First-principles data

At the r²SCAN level, Cu<sub>2</sub>Au<sub>3</sub>In (space group Cmmm) shows an optical reflectivity R at 450 nm of 59 %, an optical reflectivity R at 550 nm of 60 %, an optical reflectivity R at 633 nm of 72 % and an optical reflectivity R at 650 nm of 77 %. According to GGA-PBEsol, TiFeCuIn (space group F-43m) (remark: not the ground state) has a DOS near E<sub>F</sub> (about ±0.2 eV) of 0.712 states/eV per atom, a Fermi-surface average of v<sub>F</sub> of 2.988 10⁵ m/s, a spin polarization P close to the Fermi level of 4.13 %, a G<sub>H</sub> of 47.86 GPa, a VRH Young's modulus of 128.8 GPa and a C<sub>11</sub> of 168.8 GPa. Experimentally, ScP (Fm-3m) has a volume of 18.74 Å³/atom (diffraction). At the r²SCAN level, rock-salt scandium phosphide shows an atomic volume of 18.8 Å^3/atom. At the r²SCAN level, the (02-21) surface of Ba4RhO6 (space group R-3c) (ending in half a plane of Ba2Rh over O) shows a calculated band gap at the surface of 0.00 eV. According to r²SCAN, Zn in place of Ga at the interface of Pt(001) on GaN(0001) (1.42×10¹⁴ per cm²) (remark: a lone dopant may differ; an idealized interface; this method failed its lab check on Si and Ge) has an E(Ga site, bulk GaN) − E(main interface site) of 0.76 eV, an energy on the Ga site in the fifth atomic layer of GaN relative to the main interface site of 0.58 eV, an E<sub>rel</sub> (replacing Ga, GaN atomic layer 3, ref. main interface site) of 0.33 eV and an energy of the Ga-site substitutional defect in the first atomic layer on the GaN side, relative to the primary interface site of 0.00 eV. At the r²SCAN level, FeCoP (space group P4/nmm) shows an optical reflectivity R at 450 nm of 58 %, an optical reflectivity R at 550 nm of 59 %, an optical reflectivity R at 633 nm of 56 % and an optical reflectivity R at 650 nm of 56 %. At the HSE level, C<sub>9</sub>H<sub>16</sub>N<sub>3</sub>O<sub>5</sub>P (space group P-1) shows a calculated band gap of 4.33 eV. According to r²SCAN, YPdGa<sub>2</sub> (space group Cmcm) has a maximum ρλ over the transport axes of 17.6 ×10⁻¹⁶ Ω m².